Calculated properties

Formula, Space group, Case, measured, Method, DMFT gap in the paramagnetic phase [eV], m*/m_band (DMFT), "Linear specific-heat coefficient γ (DMFT, per f.u.) [mJ/(mol K²)]", "max. long-lived local moment mz (DMFT, PM phase) [μ_B]", Maximum instantaneous local moment along a single axis (DMFT) [μ_B]
cubic perovskite SrCoO3, Pm-3m, "double counting: fixed, kelvin: 1200", "SrCoO3 (Pm-3m): Sommerfeld coefficient = 45.7 mJ/(mol K²) (from the heat capacity, on a polycrystal)", "PBEsol+DMFT at 1200 K with a fixed double counting, paramagnetic", 0.0, 2.4, 80.7, 1.5, 1.99
YCo2, P6/mmm, "double counting: fixed, kelvin: 600", "YCo2 (Fd-3m): band gap = 0 eV (a metal, no gap), Sommerfeld coefficient = 36.3 mJ/(mol K²)", "PBEsol+DMFT at 600 K with a fixed double counting, paramagnetic", 0.0, 1.9, 36.4, 0.5, 1.51